| Compound | Space group | System | expt. | Theory | Result |
|---|---|---|---|---|---|
| Cs2UF7 | P21/c | - | - | HSE06 | theoretical least direct gap 3.33 eV; theoretical band gap with spin-orbit coupling 3.03 eV |
| AgInP2O7 | P21/c | - | - | HSE06 | theoretical least direct gap 4.49 eV; theoretical band gap with spin-orbit coupling 4.43 eV |
| N<sub>2</sub>SiSr | I-42d | - | N2SiSr (P21/c): optical gap 4.2 eV (roughly, at an unstated temperature) | HSE06 | theoretical least direct gap 4.79 eV |
| B1 OSr | - | - | smallest direct gap 5.79 eV (NaCl type, single crystal, 2 K, direct gap at X point), band gap 5.8 eV, density 4.99 g/cm³ (rock salt, 300 K, X-ray density) | HSE06 | theoretical least direct gap 4.88 eV; theoretical band gap with spin-orbit coupling 4.77 eV; density 5.03 g/cm³; energy above competing phases -777 meV/atom |
| CsLa<sub>2</sub>LiO<sub>4</sub> | Cmcm | - | - | r2SCAN | theoretical least direct gap 3.76 eV |
| C<sub>14</sub>H<sub>13</sub>Cl<sub>2</sub>NO<sub>2</sub>S | P-1 | - | - | HSE06 | theoretical least direct gap 4.50 eV; theoretical band gap with spin-orbit coupling 4.48 eV |
| O<sub>9</sub>P<sub>2</sub>Ti<sub>2</sub> | P-1 | - | - | HSE06 | theoretical least direct gap 4.81 eV; theoretical band gap with spin-orbit coupling 4.80 eV |
| B<sub>3</sub>CsO<sub>5</sub> | P2<sub>1</sub>2<sub>1</sub>2<sub>1</sub> | r2SCAN-optimized structure | optical gap 7.42 eV (absorption edge) | r²SCANh | theoretical least direct gap 7.01 eV |
| CaZnIrO5 | C2/c | - | - | HSE06 | theoretical least direct gap 1.57 eV |
| Ag<sub>2</sub>GeHgS<sub>2</sub>Te<sub>2</sub> | C2 | - | - | GW (G₀W₀@r²SCAN) | theoretical least direct gap 0.84 eV; quasiparticle weight at valence top 0.73; quasiparticle weight at conduction bottom 0.75; theoretical band gap with spin-orbit coupling 0.73 eV; theoretical least direct gap with spin-orbit coupling 0.73 eV |
| F<sub>7</sub>InLi<sub>4</sub> | F-43m | - | - | HSE06 | theoretical least direct gap 8.11 eV; theoretical band gap with spin-orbit coupling 8.10 eV |
| Cu3SbS3 | P212121 | - | Cu3SbS3 (I-43m): band gap 1.0 eV (approximate); Cu3SbS3 (phase not stated): band gap 1.83 eV (approximate value) | HSE06 | theoretical least direct gap 2.19 eV; theoretical band gap with spin-orbit coupling 1.94 eV; theoretical least direct gap with spin-orbit coupling 2.09 eV |
| Al<sub>4</sub>C<sub>4</sub>Si | P6<sub>3</sub>mc | - | smallest direct gap 3.2 eV (hexagonal wurtzite-type Al4C4Si, phase modulated spectroscopic ellipsometry), density 3.03 g/cm³ (hexagonal) | r²SCANh | theoretical least direct gap 2.74 eV; density 3.05 g/cm³; energy above competing phases 52 meV/atom |
| MgO<sub>4</sub>S | I-4 | - | - | r2SCAN | theoretical least direct gap 6.38 eV |
| CoF<sub>4</sub>Zn | P2<sub>1</sub>/c | - | - | HSE06 | theoretical least direct gap 4.72 eV |
| CoGaNa<sub>2</sub>O<sub>4</sub> | Pc | - | - | HSE06 | theoretical least direct gap 3.15 eV; density 3.72 g/cm³; energy above competing phases 34 meV/atom |
| Cl<sub>5</sub>In<sub>4</sub>Li | I4/m | - | - | HSE06 | theoretical least direct gap 2.43 eV; theoretical band gap with spin-orbit coupling 2.37 eV |
| PS<sub>4</sub>V | C2/m | - | - | HSE06 | theoretical least direct gap 1.94 eV |
| CaH<sub>6</sub>Sr<sub>2</sub> | Pnma | - | - | r2SCAN | theoretical least direct gap 4.19 eV |
| Cu<sub>2</sub>O<sub>4</sub>Zn | I4<sub>1</sub>/a | - | - | r2SCAN | theoretical least direct gap 0.61 eV |
| Bi<sub>2</sub>Mo<sub>2</sub>O<sub>9</sub> | P2<sub>1</sub>/c | - | optical gap 2.7 eV (direct transition assumed, diffuse reflectance Tauc plot) | LAK | theoretical least direct gap 3.31 eV |
| CdIn6Cl8 | R-3 | - | - | HSE06 | theoretical least direct gap 3.21 eV; theoretical band gap with spin-orbit coupling 3.16 eV |
| CsIn(TeO3)BrCl | P-1 | - | - | HSE06 | theoretical least direct gap 4.68 eV |
| Hf<sub>3</sub>Mg<sub>2</sub>O<sub>8</sub> | P6<sub>3</sub>mc | - | - | HSE06 | theoretical least direct gap 6.22 eV; density 7.32 g/cm³; energy above competing phases 117 meV/atom |
| Mg<sub>3</sub>NSb | Pm-3m | - | Mg3NSb (Pm-3m): smallest direct gap 1.3 eV (film, 295 K, optical absorption onset) | HSE06 | theoretical least direct gap 1.56 eV; theoretical band gap with spin-orbit coupling 1.25 eV |
| defect chalcopyrite CdGa<sub>2</sub>Te<sub>4</sub> | - | - | density 5.77 g/cm³ (defect chalcopyrite) | HSE06+D3 | theoretical least direct gap 2.14 eV; theoretical band gap with spin-orbit coupling 1.53 eV; density 5.93 g/cm³; energy above competing phases -15 meV/atom |
| Y3Ga5O12 | Ia-3d | - | optical gap 5.93 eV (8 K, host exciton peak), band gap 6.6 eV (garnet, 298 K) | HSE06 | theoretical least direct gap 5.35 eV; theoretical band gap with spin-orbit coupling 5.34 eV |
| GdN<sub>3</sub>O<sub>9</sub> | P2<sub>1</sub>/c | - | - | HSE06 | theoretical least direct gap 5.34 eV |
| FeSc2SnO6 | P1 | - | - | HSE06 | theoretical least direct gap 2.67 eV; theoretical band gap with spin-orbit coupling 2.67 eV |
| KNa<sub>2</sub>P<sub>3</sub>O<sub>6</sub>N<sub>3</sub>H<sub>3</sub>·2H<sub>2</sub>O | P-1 | - | - | r2SCAN | theoretical least direct gap 5.66 eV |
| PbCl2-type BaBr<sub>2</sub> | - | using the r2SCAN-rVV10 relaxed structure | - | B3LYP | theoretical least direct gap 5.77 eV |
| CaILuO<sub>6</sub> | P-31c | - | - | HSE06 | theoretical least direct gap 4.66 eV; theoretical band gap with spin-orbit coupling 4.57 eV; theoretical least direct gap with spin-orbit coupling 4.65 eV |